First-principles data

r2SCAN+rVV10 predicts that a GaSe(0001) (P6$_{3}$/mmc)/hexagonal WSe$_{2}$(0001) junction has an ideal work of separation of 0.256 J m⁻², a shortest nearest-neighbor distance across the interface of 3.66 Å and an interfacial dipole of -0.00106 eV.
DFT (r2SCAN) gives IrNbZr$_{2}$ (#123) a plasma energy of 5.74 eV, an rms Fermi velocity ⟨v_F²⟩^(1/2) of 4.44 ×10⁵ m/s, a ρ·λ of 7.58 ×10⁻¹⁶ Ω m², a lowest plasma frequency ω$_{p}$ of 5.63 eV, a maximum plasma energy ħω_p of 5.95 eV and an electrical resistivity times electron mean free path (ρ·λ) for transport along the best axis of 7.28 ×10⁻¹⁶ Ω m².
DFT (r2SCAN) gives the (1 1 $\bar{1}$) facet of CuInSSe (#9) (terminated by Se over In, from the bulk band edges) a surface IP of 5.13 eV.
DFT (r2SCAN) predicts that Ga$_{2}$PdY (#63) has a shear modulus of 55.3 GPa, a Young's modulus of elasticity of 141 GPa, a Poisson's ratio of 0.28, a calculated density of 7.58 g cm⁻³, a K of 106 GPa and a universal anisotropy of 0.41.
r2SCAN+U+rVV10 gives TlMnCrCl6 (P312) a Curie–Weiss θ of 10 K.
r2SCAN+rVV10 predicts that Cmcm ScSi(010) on P21/c ZnAs2(100) (remark: this method failed a lab check: work of separation) has an ideal work of separation of 1.33 J m⁻².
DFT (r2SCAN) predicts that InSb$_{2}$Sn (#123) (-3% equibiaxial strain in (001)) has an atomic volume of 27.0 Å³/atom.
DFT (r2SCAN) gives MnGa2Se4 (I-4) a one-dimensional rms displacement of Mn atoms at 0 K of 0.051 Å, a one-dimensional rms displacement of Ga atoms at 0 K of 0.045 Å and a one-dimensional rms displacement of Se atoms at 0 K of 0.044 Å.
r2SCAN+U gives CaVO3 (C2/c) a formation energy relative to the convex hull of 12 meV atom⁻¹ and a calculated density of 4.29 g cm⁻³. In the lab, CaVO3 (perovskite type, Pnma) shows a density of 4.291 g/cm³ (X-ray cell volume).
DFT (r2SCAN) gives Ag$_{2}$Cu$_{3}$Ga$_{8}$ (#10) a shortest Cu–Ga distance of 2.48 Å and a shortest Ag–Ga distance of 2.60 Å.
DFT (PBEsol) predicts that Al$_{2}$Ga$_{2}$N$_{5}$Sc (#160) has a compression modulus of 180 GPa.
hybrid DFT (HSE06) gives K5PdAgO2 (P4/mmm) (+1% uniaxial strain along [001]) a calculated band gap of 0.99 eV.
r2SCAN with HSE06 band edges predicts that a vacancy on the tellurium sublattice in CdCu$_{2}$S$_{2}$SiTe$_{2}$ (#42) (under the most favorable growth conditions for the defect) (remark: further charges may be stable) has a defect formation energy with E$_{F}$ halfway between the VBM and CBM of 1.35 eV.
r2SCAN+rVV10 predicts that LiN3 (C2/m) has a compression modulus of 43 GPa. Experiment gives LiN3 (C2/m) a bulk modulus of 19.1 GPa (equation of state).
PET-MAD, harmonic, on a structure that the potential relaxed and DFT didn't predicts that Ba$_{2}$Cu$_{2}$Se$_{3}$ (#90) has a wavenumber of the lowest-lying q = 0 optical phonon computed with an ML potential (negative for an unstable mode) of 5 cm^-1, a highest zone-centre mode wavenumber from an ML force field neglecting LO/TO splitting of 332 cm^-1, a lowest phonon frequency at cell-doubling wavevectors from a machine-learning potential (negative if imaginary) of 3 cm^-1, a largest imaginary phonon frequency from a machine-learning potential (given as negative, 0 if none) of 0 cm^-1, a phonon ω$_{max}$ (MLIP) of 332 cm^-1 and an average phonon frequency from a machine-learning interatomic potential of 121 cm^-1.
r2SCAN+U predicts that Br$_{6}$CsSrU (#163) has a conduction-band density-of-states effective mass of 11 m0, an effective density of states in the conduction band at 300 K of 9e+20 per cm³, an energy of the next same-spin conduction band above the lowest conduction band of 0.00 eV, an energy separation to the opposite-spin conduction band minimum of 0.37 eV, a hole density-of-states effective mass of 29 m0 and a N$_{v}$ at 300 K of 3.8e+21 per cm³.
DFT (r2SCAN) predicts that MnN$_{2}$W (#57) has a calculated density of 10.91 g cm⁻³ and a cohesion energy of 5.82 eV/atom.
r2SCAN+rVV10 predicts that the Ir(111)–ZnTiO$_{3}$(10$\bar{1}$4) interface (remark: this method failed a lab check: a work of adhesion's change between two substrates) has an ideal work of separation of 1.48 J m⁻², a work of adhesion (lesser of the work of separation and twice the metal surface energy) of 1.48 J m⁻² and a θ$_{c}$ of 119 deg.
r2SCAN+rVV10 gives AgInP$_{2}$Se$_{6}$ (#163) a formation energy relative to the convex hull of 0.0 meV atom⁻¹, a cohesion energy of 3.23 eV/atom and a calculated density of 5.14 g cm⁻³.
r2SCAN with spin–orbit coupling predicts that negative charge carriers (e⁻) in P$_{3}$Ru (#2) (remark: The undoped crystal's own electrons and holes change the coefficient by 10 μV/K or more up to 10¹⁸ per cm³ at 900 K, and the second set's often at heavier doping and lower temperature too. Those values hang on the gap, and on giving electrons and holes the same relaxation time. r2SCAN usually makes a gap too narrow. HSE06 gives these bands a gap of 1.91 eV) has a peak τ-scaled power factor σS²/τ at 300 K of 9.1 ×10¹⁰ W/(m K² s), a peak τ-scaled power factor σS²/τ at 600 K of 22 ×10¹⁰ W/(m K² s) and a peak τ-scaled power factor σS²/τ at 900 K of 28 ×10¹⁰ W/(m K² s).
DFT (r2SCAN) gives GaLaNiZn$_{2}$ (#44) an atomic volume of 18.4 Å³/atom.
r2SCAN+rVV10 gives BiInSn$_{2}$ (#160) an absorption cross section per particle volume (C$_{abs}$/V) for a small sphere immersed in water, 400 to 700 nm of 8.8 μm²/μm³ and an absorption cross section per particle volume (C$_{abs}$/V) for a small sphere immersed in water, 700 to 1350 nm of 2.4 μm²/μm³.
hybrid DFT (HSE06) gives a hydrogen–hydrogen defect pair (H$_{\mathrm{i}}$–H$_{\mathrm{i}}$) in AlAs (remark: shallow levels aren't counted) a most favorable charge state for all E$_{F}$ from VBM to CBM of 0 e.
hybrid DFT (HSE06) gives a hydrogen–hydrogen defect pair (H$_{\mathrm{i}}$–H$_{\mathrm{i}}$) in C (#227) an association energy for H$_{\mathrm{i}}^{0}$ + H$_{\mathrm{i}}^{0}$ ⇌ (H$_{\mathrm{i}}$-H$_{\mathrm{i}}$)$^{0}$ (positive means attraction) of 2.59 eV.
DFT (PBEsol) gives AuCsMgTe$_{2}$ (#67) (remark: without LO-TO splitting) an ω$_{max}$(Γ) of 282 cm^-1.
DFT (r2SCAN) gives Au$_{3}$Pt$_{2}$Zn$_{4}$ (#12) an ε$_{1}$ at 633 nm of -11 and an imaginary part of the relative permittivity at 633 nm of 12.
hybrid DFT (HSE06) predicts that the neutral silicon self-interstitial in Ca$_{2}$PdPt$_{3}$Si$_{4}$ (#21) (30-site supercell) has an electronic DOS in a window of about ±0.4 eV centered on the Fermi energy of 0.295 states/eV per atom.
DFT (r2SCAN) gives Ag$_{3}$S$_{4}$Sb (#31) a calculated band gap of 0.52 eV.
DFT (r2SCAN) predicts that CuGeNb (#139) has a shear modulus of 85.9 GPa, a Young's modulus of elasticity of 222 GPa, a Poisson's ratio of 0.29, a calculated density of 8.60 g cm⁻³, a K of 178 GPa and a universal anisotropy of 0.51.
hybrid DFT (HSE06) predicts that Hf$_{2}$InMo (#123) has a calculated band gap of 0.00 eV.
r2SCAN+rVV10 shifted to the HSE06 gap predicts that Cs2RbIrCl6 (Fm-3m) has a threshold energy for direct absorption of 10 per micrometer of 5.90 eV, a direct-transition absorption coefficient α(589 nm) of 0.00 per μm and an ideal solar cell efficiency for a 0.5 μm thick absorber with direct absorption only of 0.0 %.
DFT (r2SCAN) predicts that NiAl (C2/m) has a plasma energy of 4.88 eV, an rms Fermi velocity ⟨v_F²⟩^(1/2) of 5.46 ×10⁵ m/s, a ρ·λ of 12.1 ×10⁻¹⁶ Ω m², a lowest plasma frequency ω$_{p}$ of 3.76 eV, a maximum plasma energy ħω_p of 5.54 eV and an electrical resistivity times electron mean free path (ρ·λ) for transport along the best axis of 9.65 ×10⁻¹⁶ Ω m².